Experiments find that MgIn (P4/mmm, 2 atoms per cell, diffraction) has a cell volume V of 46.06 Å³.